{"compound": "orthorhombic MnFeP", "space_group": "Pnma, #62", "method": "DFT (PBE)", "largest atom-resolved magnetic moment [μ_B]": 2.44, "magnetization [T]": 0.83, "abs(P(E_F)) [%]": 2, "energy of the lowest non-ferromagnetic order relative to the ferromagnetic state [meV per magnetic atom]": 16, "experiment": "ordered moment = 2.6 μB (for Mn)"}
{"compound": "Bi3O4Cl", "space_group": "C2/c, #15", "method": "hybrid DFT (HSE06)", "theoretical energy band gap [eV]": 3.5, "experiment": "band gap = 3.16 eV (powder, optical absorption edge)"}
{"compound": "Heusler ScAu2Al", "method": "MS2", "DOS within ~0.2 eV of E_F [states/eV per atom]": 0.426, "mean Fermi velocity ⟨v_F⟩ [10⁵ m/s]": 7.339}
{"compound": "C2N2S4", "space_group": "C2", "method": "r2SCAN+D4", "mass density [g/cm3]": 1.69, "decomposition energy (negative if stable) [meV atom⁻¹]": 431}
{"compound": "Ni3AgIn2", "space_group": "P-6m2", "method": "DFT (PBEsol)", "lowest zone-center optical phonon frequency (negative if imaginary) [1/cm]": 54.36, "basal-plane ρ_e-ph at 300 K [μΩ cm]": 18.40, "c-axis ρ_e-ph at 300 K [μΩ cm]": 8.698, "electron-phonon coupling constant λ": 0.208, "average distance an electron travels between collisions at 300 K [nm]": 11.46}
{"compound": "Pb2CdBr6", "space_group": "P-3, #147", "method": "hybrid DFT (HSE06)", "theoretical energy band gap [eV]": 3.9}
{"compound": "Bi2Te3", "space_group": "R-3m", "system": "sheet, 3 layers", "method": "PBE+D4", "theoretical direct band gap [eV]": 0.460, "experiment": "bulk Bi2Te3 (R-3m): smallest direct gap = 0.18 eV"}
{"compound": "NaMgPO4", "space_group": "I-4, #82", "method": "DFT (r2SCAN)", "mean atomic volume [Å³/atom]": 14, "experiment": "NaMgPO4 (P212121): volume = 10.93 Å³/atom (293 K, diffraction)"}
{"compound": "B2AlP2As", "space_group": "P3m1", "method": "DFT (PBEsol)", "ΔE_f [eV per atom]": -0.1}
{"compound": "YAlN2", "space_group": "P4/nmm, #129", "method": "DFT (PBEsol)", "theoretical energy band gap [eV]": 0.3}
{"compound": "LuFe4Hf3O12", "space_group": "Pc, #7", "method": "r2SCAN+U", "mass density [g/cm3]": 8.25, "decomposition energy (negative if stable) [meV atom⁻¹]": 48}
{"compound": "Cs9Au2", "space_group": "R-3, #148", "method": "DFT (r2SCAN)", "ΔE_f [eV per atom]": -0.1}
{"compound": "Rb2LiMoCl6", "space_group": "P-6m2, #187", "system": "double counting: following, kelvin: 600", "method": "PBEsol+DMFT at 600 K", "magnetic-ion contribution to the states at the poorer edge of that gap [%]": 75}
{"compound": "Y3Ru", "space_group": "Pnma", "method": "DFT (r2SCAN)", "mass density [g/cm3]": 5.69, "decomposition energy (negative if stable) [meV atom⁻¹]": -11, "cohesive energy of the solid [eV per atom]": 4.96, "total density of states (TDOS) at E_F [per eV per atom]": 0.65}
{"compound": "As2O3", "space_group": "Fdd2", "method": "r2SCAN+rVV10", "mean atomic volume [Å³/atom]": 17, "experiment": "As2O3 (P21/c): volume = 16.56 Å³/atom (diffraction)"}
{"compound": "Cu2SiO4", "space_group": "I41/amd, #141", "method": "DFT (r2SCAN)", "mass density [g/cm3]": 4.94, "decomposition energy (negative if stable) [meV atom⁻¹]": 76, "cohesive energy of the solid [eV per atom]": 5.06}
{"compound": "CsLaS2", "space_group": "R-3m, #166", "method": "B3LYP", "theoretical energy band gap [eV]": 3.8}
{"compound": "Ga3BO6", "space_group": "Cm, #8", "method": "DFT (r2SCAN)", "mean atomic volume [Å³/atom]": 12}
{"compound": "Sn3S2Br2", "space_group": "C2/m, #12", "method": "hybrid DFT (HSE06)", "theoretical energy band gap [eV]": 1.4}
{"compound": "Ba2ClF3", "space_group": "P4mm, #99", "method": "hybrid DFT (HSE06)", "theoretical energy band gap [eV]": 7.3}
{"compound": "cubic BaCl2", "space_group": "Fm-3m", "method": "r2SCAN+rVV10", "wavenumber of the softest optical phonon [1/cm]": 135, "frequency of the highest phonon mode [1/cm]": 211}
{"compound": "CoRh3", "space_group": "Pm-3m, #221", "method": "DFT (r2SCAN)", "mean atomic volume [Å³/atom]": 13}
{"compound": "Cs4CdBi2", "space_group": "P42/mnm, #136", "method": "r2SCAN+rVV10", "theoretical energy band gap [eV]": 0.8}
{"compound": "Na2Te", "space_group": "Fm-3m", "method": "DFT (PBEsol)", "lowest zone-center optical phonon frequency (negative if imaginary) [1/cm]": 139.0}